Measured properties

composition & method & unit cell volume \\
\hline
Pd2MnSb (L2_1 Heusler, Fm-3m, Z = 4) & experiment & 264.6 Å³, or 16.54 Å³ per atom \\
H4CN2O (P-421m, Z = 2, 81 K, diffraction) & experiment & 147.7 Å³, or 9.23 Å³ per atom \\
Pd3Ta (D022, I4/mmm, Z = 2) & experiment & 120.1 Å³, or 15.01 Å³ per atom \\
Sr3Rh4Pb13 (Pm-3n, 40 atoms per cell, diffraction) & experiment & 1016 Å³, or 25.40 Å³ per atom \\
Be (β, bcc, Im-3m, 2 atoms per cell) & experiment & 16.6 Å³, or 8.30 Å³ per atom \\
Rb2MnCl6 (Fm-3m, Z = 4, powder) & experiment & 947 Å³, or 26.30 Å³ per atom \\
CuCrO2 (mcconnellite, delafossite type, R-3m, hexagonal axes, Z = 3) & experiment & 132.2 Å³, or 11.02 Å³ per atom \\
C5H4ON2Cl2 (Pna21, Z = 4, 100 K, diffraction) & experiment & 698.9 Å³, or 12.48 Å³ per atom \\
LiFeP2O7 (P21, Z = 2, diffraction) & experiment & 253.2 Å³, or 11.51 Å³ per atom \\
Ag2Pd3S (P4132, Z = 4, powder X-ray diffraction) & experiment & 380.6 Å³, or 15.86 Å³ per atom \\
H9C5SN3 (P-1, 36 atoms per cell, 298 K, diffraction) & experiment & 382.2 Å³, or 10.62 Å³ per atom \\
SmCo12B6 (SrNi12B6 type, R-3m, hexagonal axes, Z = 3) & experiment & 579.2 Å³, or 10.16 Å³ per atom \\
Sr2ZrMnO6 (double perovskite, Fm-3m, 40 atoms per cell) & experiment & 481.9 Å³, or 12.05 Å³ per atom \\
AlN (rock-salt, Fm-3m, Z = 4) & experiment & 66.43 Å³, or 8.30 Å³ per atom \\
Cs2RbGaF6 (cubic Fm-3m, Fm-3m, 40 atoms per cell) & experiment & 760.8 Å³, or 19.02 Å³ per atom \\
K3Nb2S11 (C2/c, 128 atoms per cell, diffraction) & experiment & 3336 Å³, or 26.06 Å³ per atom \\
LiVCuO4 (Imma, 28 atoms per cell, diffraction) & experiment & 287.3 Å³, or 10.26 Å³ per atom \\
C8H8N3O4 (C2, Z = 4, 295 K, diffraction) & experiment & 927.9 Å³, or 10.09 Å³ per atom \\
Ba2TbSbO6 (Fm-3m, 40 atoms per cell, diffraction) & experiment & 603.8 Å³, or 15.09 Å³ per atom \\
MgRhSi (orthorhombic TiNiSi-type, Pnma, Z = 4, Pnma setting, powder XRD) & experiment & 184 Å³, or 15.33 Å³ per atom \\
Li3CeBi2 (P-3m1, Z = 1, 200 K, diffraction) & experiment & 141.8 Å³, or 23.63 Å³ per atom \\
SmRuAsO (ZrCuSiAs type, tetragonal, P4/nmm, Z = 2, 300 K, powder XRD) & experiment & 134.5 Å³, or 16.82 Å³ per atom \\
SmCoB5O10 (P21/c, Z = 4, diffraction) & experiment & 616.4 Å³, or 9.06 Å³ per atom \\
Ce6Pd6P17 (La6Ni6P17 type, I-43m, Z = 2) & experiment & 1105 Å³, or 19.05 Å³ per atom \\
C8H4ClCuN2O (P-1, Z = 2, 291 K, diffraction) & experiment & 367.1 Å³, or 10.80 Å³ per atom \\
MnAs (B8_1, P63/mmc, Z = 2, phase stable up to 27 C) & experiment & 68.41 Å³, or 17.10 Å³ per atom \\
TiN (rock salt (B1), Fm-3m, Z = 4, powder, X-ray diffraction) & experiment & 75.9 Å³, or 9.49 Å³ per atom \\
PdF2 (rutile type, P42/mnm, 6 atoms per cell) & experiment & 82 Å³, or 13.67 Å³ per atom \\
Sr3P4 (Fdd2, Z = 8, diffraction) & experiment & 1451 Å³, or 25.90 Å³ per atom \\
LiGa2Pd (Fm-3m, 16 atoms per cell, diffraction) & experiment & 222 Å³, or 13.87 Å³ per atom \\
(NH4)2SiF6 (J1_1 (K2PtCl6 type), Fm-3m, 68 atoms per cell, diffraction) & experiment & 586.4 Å³, or 8.62 Å³ per atom \\
PuSb (NaCl type, Fm-3m, 8 atoms per cell) & experiment & 242.9 Å³, or 30.37 Å³ per atom \\